Simulation summary

Task: estimate the r²SCAN result for Bi3Ba on amorphous HfO2 (remark: a learned potential made the glass; this method failed a lab check: effective work function on HfO₂).
Answer: WF_eff 3.54 eV

Q: What does r²SCAN give for gallium antimonate (GaSbO4) (space group P21/c) (T = 600 K)?
A: The 50% thermal conductivity accumulation frequency is 102 cm⁻¹ and the 90% thermal conductivity accumulation frequency is 271 cm⁻¹.

Task: estimate the r²SCAN+U result for Sr3TiV2O9 (space group C2).
Answer: mean on-site force constant Φii of Sr 102 N/m, mean on-site force constant Φii of Ti 336 N/m, mean on-site force constant Φii of V 349 N/m and mean on-site force constant Φii of O 183 N/m

Q: What does r²SCAN+U give for MnFeSc2O6 (space group P31m) (remark: the magnetic order is undecided)?
A: The total magnetic moment per atom is 0.03 μ_B/atom.

Task: estimate the HSE result for a H(i) center in aluminum tetraoxycarbide (Al4CO4) (space group Cmc21).
Answer: charge-state transition level (+/-) referenced to the VBM 3.60 eV and charge-state transition level (+/-) under the CBM 1.59 eV

Task: estimate the r²SCAN result for Ti5Pb (space group Cmmm).
Answer: E_f -0.09 eV/atom

Q: What does r²SCAN give for VFe (space group Pm-3m)?
A: The V/N is 12.6 Å³ per atom.
As measured, VFe (Pm-3m) has a volume of 12.32 Å³/atom (diffraction).

Task: estimate the r²SCAN result for Sr5Ga2Sb (space group I4/mcm).
Answer: N(EF) with SOC 0.38 per eV per atom

Q: What does HSE give for TiIrPt2 (space group P4/mmm) (remark: doubtful: it includes the strain energy of another functional's geometry)?
A: The E_f is -0.94 eV/atom.

Q: What does r²SCAN give for La2MgRh3Sb4 (space group P-4m2)?
A: The ρ_calc is 8.03 g/cc.

Task: estimate the r²SCAN result for ZrTaIr6 (space group P4/mmm).
Answer: average volume of zirconium atoms by Bader partitioning 10.8 Å3, average volume of tantalum atoms by Bader partitioning 11.1 Å3 and average volume of iridium atoms by Bader partitioning 16.5 Å3

Q: What does r²SCAN+rVV10 give for C12H11ClO4S (space group P-1)?
A: The average volume of carbon atoms by Bader partitioning is 9.4 Å3, the average volume of hydrogen atoms by Bader partitioning is 6.1 Å3, the average volume of oxygen atoms by Bader partitioning is 16.0 Å3, the average volume of sulfur atoms by Bader partitioning is 16.1 Å3 and the average volume of chlorine atoms by Bader partitioning is 30.7 Å3.

Q: What does HSE06 with spin–orbit coupling give for electrons in BaMg2Sn2 (space group P4/nmm)?
A: The thermoelectric power at 300 K and a carrier density of 1e+20 cm⁻³ is 2 μV K⁻¹.

Task: estimate the r²SCAN+rVV10 result for Rb2MnSe2 (space group Ibam).
Answer: elastic shear modulus 8.6 GPa, Young's modulus (Y) 23.1 GPa, transverse contraction ratio 0.34, ρ_calc 3.96 g/cc, bulk modulus 24.3 GPa and universal anisotropy factor AU 1.9

Task: estimate the GGA-PBEsol result for a Cl(O) center (site 2 of 3) in La2WO6 (space group P21/c) (x_Cl = 8.33%) (remark: doubtful: two programs disagree under PBEsol).
Answer: largest local magnetic moment (spin contribution) 0.298 μ_B

Task: estimate the r²SCAN result for In8SnBi2 (space group Immm).
Answer: electron occupation of the 5s subshell per indium atom 1.4, centre of gravity of the occupied In 5s states with respect to the Fermi energy -4.64 eV, electron occupation of the 5p subshell per indium atom 1.7, electron occupation of the 5s subshell per tin atom 1.5, centre of gravity of the occupied Sn 5s states with respect to the Fermi energy -6.60 eV and electron occupation of the 5p subshell per tin atom 2.3

Task: estimate the r²SCAN result for Ti4Al3 (space group P6/mmm) (uniaxial strain ∥ [11-20]: +1%).
Answer: average strain perpendicular to the loading direction -0.171 %

Task: estimate the r²SCAN result for Au5ZnAl2 (space group C2/c).
Answer: N(EF) with SOC 0.30 per eV per atom

Q: What does BLYP give for NaAgCdSnS4 (space group I-4) (remark: doubtful)?
A: The hole conductivity effective mass (directional harmonic mean) is 1.577 m_e.

Task: estimate the r²SCAN result for Fe3CoNi2 (space group Cmmm).
Answer: orbital-resolved DOS at EF for Fe 3d (eV⁻¹ per Fe atom) 0.73, orbital-resolved DOS at EF for Co 3d (eV⁻¹ per Co atom) 0.33 and orbital-resolved DOS at EF for Ni 3d (eV⁻¹ per Ni atom) 0.53

Task: estimate the LDA (VWN) result for Ta2NbAsB2 (space group Amm2) (at the lattice parameters of Ta2NbAsP2).
Answer: density of states within about 0.2 eV of the Fermi energy 0.763 states/eV per atom

Q: What does r²SCAN+U give for CuInVO5 (space group P21/c)?
A: The electron occupation of the 3d subshell per copper atom is 9.2, the copper 3d band centre (filled states only, valence band top at zero) is -3.17 eV, the electron occupation of the 5s subshell per indium atom is 0.5, the indium 5s band centre (filled states only, valence band top at zero) is -5.21 eV, the electron occupation of the 5p subshell per indium atom is 0.7 and the indium 5p band centre (filled states only, valence band top at zero) is -3.77 eV.

Q: What does r²SCAN give for Sn-119 Mossbauer data on Mg3In3Sn (space group P63/m)?
A: The isomer shift (IS) at the Sn site relative to CaSnO3 or SnO2 is 2.74 mm/s, the quadrupole splitting ΔEQ of Sn is -0.68 mm/s, the tin electric field gradient (Vzz) is 8.15 ×10²¹ V/m² and the quadrupole asymmetry parameter for tin is 0.00.

Task: estimate the PET-OMAD-S (machine-learned potential) result for LiLaAg2 (space group R-3m).
Answer: E_f -0.15 eV/atom

Q: What does r²SCAN give for HfPd8Sb2 (space group Immm)?
A: The hafnium electric field gradient (Vzz) is -1.35 ×10²¹ V/m², the quadrupole asymmetry parameter for hafnium is 0.80, the magnitude of e²qQ/h at the Hf site is 110 MHz, the maximum hafnium nuclear quadrupole resonance (NQR) frequency is 21.9 MHz, the antimony electric field gradient (Vzz) is 2.63 ×10²¹ V/m² and the quadrupole asymmetry parameter for antimony is 0.79.

Q: What does r²SCAN with spin–orbit coupling give for CdSiN2 (space group Pna21)?
A: The valence-band spin splitting is 0.00 meV and the CB spin splitting is 0.00 meV.

Q: What does r²SCAN give for Sr2TiS8O28 (space group P21/c)?
A: The electron occupation of the 3d subshell per titanium atom is 2.0, the titanium 3d band centre (filled states only, valence band top at zero) is -4.84 eV, the electron occupation of the 3p subshell per sulfur atom is 1.3, the sulfur 3p band centre (filled states only, valence band top at zero) is -6.71 eV, the electron occupation of the 2p subshell per oxygen atom is 4.8 and the oxygen 2p band centre (filled states only, valence band top at zero) is -3.34 eV.

Q: What does r²SCAN give for B1 strontium oxide (under biaxial strain of +0.8% in the (001) plane)?
A: The static dielectric constant κ is 17.9.
Experimentally, unstrained SrO (Fm-3m) has a static permittivity of 13.3 (273 K, dielectric measurement at 2 MHz).

Q: What does r²SCAN+rVV10 give for Fm-3m Ag(111) on P42/nmc HfO2(001) (remark: this method failed a lab check: work of separation)?
A: The ideal work of separation (W_sep) is 0.680 J/m².

Q: What does HSE give for K2Na2ThSe4 (space group C2/m)?
A: The theoretical minimum direct energy gap is 3.05 eV, the theoretical band gap with SOC is 2.95 eV and the theoretical smallest same-k valence-to-conduction gap with SOC is 3.00 eV.

Q: What does r²SCAN give for Sc2ZrRu (space group Imm2)?
A: The elastic shear modulus is 54.6 GPa, the Young's modulus (Y) is 137 GPa, the transverse contraction ratio is 0.25, the ρ_calc is 5.76 g/cc, the bulk modulus is 91.8 GPa and the universal anisotropy factor AU is 0.16.

Task: estimate the r²SCAN+U shifted to the HSE06 gap result for GdCoTeO6 (space group P-31c).
Answer: RI at 589 nm (polarization ⊥ c) 2.08 and c-axis refractive index at 589 nm 2.00